Computed values

Formula, Space group, System, experiment, Method, Remark, Result
C₁₈H₁₄N₂O, #15, -, -, HSE06, -, calculated minimum direct energy gap 2.65 eV; bandgap calculated with spin–orbit coupling (SOC) 2.63 eV
NbW2Mo2C5, P3m1, -, -, LDA, -, electronic DOS in a window of about ±0.2 eV centered on the Fermi energy 0.294 states/eV per atom
orthorhombic CuS, Cmcm, -, -, r2SCAN + SOC, "The undoped crystal's own electrons and holes change the coefficient by 10 μV/K or more up to 10²¹ per cm³ at 300 K, up to 10²¹ at 600 K and up to 10²¹ at 900 K, and the second set's often at heavier doping and lower temperature too. Those values hang on the overlap, and on giving electrons and holes the same relaxation time. r2SCAN can close a real gap. HSE06 gives these bands no gap", thermoelectric power of the undoped crystal at 300 K with density-of-states scattering 2 μV K⁻¹; thermoelectric power of the undoped crystal at 900 K with density-of-states scattering 5 μV K⁻¹
Nb₆Cr₅Mn, #71, -, -, r2SCAN, -, mean atomic volume 14.8 Å³/atom
La₈Ga₂Si, #12, -, -, r2SCAN, -, Vzz at the Ga nucleus -2.85 ×10²¹ V/m²; EFG asymmetry parameter η at the Ga site 0.18; magnitude of CQ(Ga) 11.8 MHz; Ga NQR frequency ν_NQR (highest line) 5.91 MHz; Vzz at the Si nucleus 1.75 ×10²¹ V/m²; EFG asymmetry parameter η at the Si site 0.06
Ti4Zn3Ga, Pmmm, -, -, r2SCAN, -, occupation n_4p per Ga atom 3.0; barycentre of the filled part of the Ga 4p band referenced to the Fermi energy -2.91 eV
CoTiCl₆, #148, -, -, PBEsol, -, magnetization M 0.38 Bohr magnetons per atom
NaTlS₂, #12, -, -, r2SCAN, -, polycrystalline shear modulus in the Voigt-Reuss-Hill approximation 20.09 GPa; Hill Young's modulus EH 52.61 GPa; ν (Hill average) 0.309; longitudinal sound velocity vl (polycrystalline) 3.656 km/s; shear sound speed (polycrystalline) 1.921 km/s; θD from the mean sound velocity 227.5 K
U2N2S, P-3m1, "neutral N interstitial, 30-atom cell, from the pure elements", -, PBEsol, -, ΔEf 0.23 eV
FeCoPt, #194, -, -, r2SCAN + SOC, -, Pt orbital moment for magnetization along the c axis 0.092 μB
BaSr₂Ag₉, #166, -, -, r2SCAN, -, mean Bader charge on barium atoms 1.27 e; mean Bader charge on strontium atoms 1.32 e; mean Bader charge on silver atoms -0.43 e
grossular (Ca₃Al₂Si₃O₁₂), -, -, "volume = 10.40 Å³/atom (273 K, diffraction)", vdW-DF-cx, -, mean atomic volume 10.4 Å³/atom
CuCrS₂, #160, -, "CuCrS2 (R3m): band gap = 0.83 eV (nanostructure, UV-vis-NIR absorption)", HSE06, -, calculated band-gap energy 1.54 eV
half-Heusler TbNiSb, #216, electrons as charge carriers, -, r2SCAN + SOC, "The undoped crystal's own electrons and holes change the coefficient by 10 μV/K or more up to 10¹⁹ per cm³ at 600 K and up to 10²⁰ at 900 K, and the second set's often at heavier doping and lower temperature too. Those values, of which some even have their sign reversed, hang on the gap, and on giving electrons and holes the same relaxation time. In the DFT code and without spin-orbit coupling, HSE06 gives these bands a gap of 0.47 eV", highest power factor normalised by the relaxation time at 300 K 23 ×10¹⁰ W/(m K² s); highest power factor normalised by the relaxation time at 600 K 58 ×10¹⁰ W/(m K² s); highest power factor normalised by the relaxation time at 900 K 97 ×10¹⁰ W/(m K² s)
TaSn, #198, -, -, r2SCAN, -, mean Bader atomic volume of tantalum 17.8 Å^3; mean Bader atomic volume of tin 22.0 Å^3
FePtPdNi, Pmm2, "-3.6% biaxial strain in the (100) plane, other dimensions held", -, MACE-MPA-0 (machine-learned potential), -, strain energy per atom 55.70 meV atom⁻¹; average in-plane stress (σxx + σyy)/2 (tensile > 0) -19.99 GPa